DFT results

Within r2SCAN, BiF3 (P63/mmc) is found to have a median energy of the optical transitions of 8.249 eV.
Within r²SCAN with HSE06 band edges, Sc on K's site in KScO2 (R-3m) is found to have a unpaired electrons (charge +2) of 0.00, a unpaired electrons (charge +1) of 1, a unpaired electrons (charge 0) of 2 and a unpaired electrons (charge -1) of 3.
tetragonal La2MgRh3P4 (#115) was studied in r2SCAN, where its reflectance (450 nm) equals 37 %, its reflectance (550 nm) equals 37 %, its reflectance (633 nm) equals 41 % and its reflectance (650 nm) equals 41 %.
monoclinic C10H12BrNO3S (#4) was studied in r²SCAN+rVV10, where its bulk modulus equals 12 GPa.
rhombohedral tungsten diboride (WB2) (#166) was studied in r2SCAN, where its energy of formation equals -0.35 eV per atom.
Within r²SCAN + SOC, orthorhombic HfNiSi (#62) (remark: The undoped crystal's own electrons and holes change the coefficient by 10 μV/K or more up to 10²⁰ per cm³ at 300 K, up to 10²¹ at 600 K and up to 10²¹ at 900 K, and the second set's often at heavier doping and lower temperature too. Those values, of which some even have their sign reversed, hang on the overlap, and on giving electrons and holes the same relaxation time. HSE06 gives these bands no gap) is found to have a undoped Seebeck coefficient with scattering by density of states (300 K) of 24 μV/K, a undoped Seebeck coefficient with scattering by density of states (600 K) of 10 μV/K and a undoped Seebeck coefficient with scattering by density of states (900 K) of -3 μV/K.
Within PET-OMat-S+D3(BJ) (machine-learned potential), monoclinic C10F8 (#14) (under 1.5 GPa) (remark: doubtful: it relaxed to a cell whose proportions differ from the given one's by over 8%) is found to have a volume of 11.6 Å³ per atom. Experiment gives C10F8 (P21/c) at ambient pressure a volume of 11.76 Å³/atom (100 K, diffraction).
Within r²SCAN+U, monoclinic NiTiSiO5 (#14) is found to have a largest atomic moment of 1.70 μB, a magnetisation of 0.00 T and a lead of parallel spins over the best other order of -1 meV per magnetic atom.
Within r²SCAN+rVV10, β-Mg2V2O7(001) covered by hexagonal Re(0001) (remark: this method failed a lab check: work of separation) is found to have a work of separation of 1.19 J/m².
monoclinic KLiFe2I8 (#12) was studied in r²SCAN+U+rVV10, where its field gradient Vzz (K) equals -1.13 ×10²¹ V/m², its field gradient's asymmetry (K) equals 0.66, its quadrupole coupling size (K) equals 1.65 MHz, its highest NQR line (K) equals 0.881 MHz, its field gradient Vzz (Li) equals 0.028 ×10²¹ V/m² and its field gradient's asymmetry (Li) equals 0.59.
SrCaPdO3 (C2/m) was studied in r2SCAN, where its hole mass (along b) equals 0.64 m_e and its hole mass (along c) equals 8.2 m_e.
Within r2SCAN, monoclinic Na3RuO4 (#12) (temp. 600 K) is found to have a lattice thermal conductivity within one 100 nm grain (a) of 1.3 W/(m K), a lattice thermal conductivity within one 100 nm grain (b) of 1.1 W/(m K) and a lattice thermal conductivity within one 100 nm grain (c) of 1.3 W/(m K).
Within r²SCAN+rVV10, monoclinic K3LiU2S6 (#12) is found to have a states at the Fermi level per eV per atom of its element (U 6d) of 0.059, a states at the Fermi level per eV per atom of its element (U 5f) of 0.86 and a states at the Fermi level per eV per atom of its element (S 3p) of 0.035.
Within r2SCAN, RhPd5Al6 (Cmmm) is found to have a states at the Fermi level per eV per atom of its element (Rh 4d) of 0.65, a states at the Fermi level per eV per atom of its element (Pd 4d) of 0.23 and a states at the Fermi level per eV per atom of its element (Al 3p) of 0.30.
Within r2SCAN, orthorhombic La2Pt (#36) is found to have a mean Bader charge (La) of 1.04 e and a mean Bader charge (Pt) of -2.09 e.
CaCuGe3 (I4mm) was studied in r2SCAN, where its field gradient Vzz (Ca) equals 0.41 ×10²¹ V/m², its field gradient's asymmetry (Ca) equals 0.00, its quadrupole coupling size (Ca) equals 0.408 MHz, its highest NQR line (Ca) equals 0.087 MHz, its field gradient Vzz (Cu) equals -1.79 ×10²¹ V/m² and its field gradient's asymmetry (Cu) equals 0.00.
MnCrF5 (C2/c) was studied in r²SCAN+U and HSE06, where its strongest infrared line equals 563 cm-1, its strongest infrared line's intensity equals 741 km/mol, its total infrared intensity equals 2328 km/mol and its highest polar longitudinal frequency equals 707 cm-1.
Within mBEEF, orthorhombic Si3C (#44) (remark: doubtful: it includes the strain energy of another functional's geometry) is found to have an energy of formation of 0.46 eV per atom.
Within optB88-vdW, ZrTiB4 (Immm) is found to have a density of states within about 0.2 eV of the Fermi level of 0.122 states/eV per atom.
RbPbTiCl6 (P1) was studied in r²SCAN+U+rVV10, where its mean spins with what they induce (Ti) equals 1 μB.
rhombohedral Sc2SbAsO6 (#160) (biaxially strained by +1.6% in the (10-10) plane) was studied in r2SCAN (remark: without LO-TO splitting), where its top optical phonon equals 752 cm⁻¹.
Rb2Pa(BO3)2 (R-3m) was studied in r2SCAN, where its mean Bader basin volume (Rb) equals 23.8 Å³, its mean Bader basin volume (Pa) equals 17.7 Å³, its mean Bader basin volume (B) equals 1.7 Å³ and its mean Bader basin volume (O) equals 16.6 Å³.
Within RPBE, the (10-10) surface of hexagonal HfZn3 (#194) is found to have an adsorption energy of H by RPBE of -0.17 eV.
Within r2SCAN, monoclinic BaEr4Si5O17 (#11) is found to have an energy of formation of -3.50 eV per atom.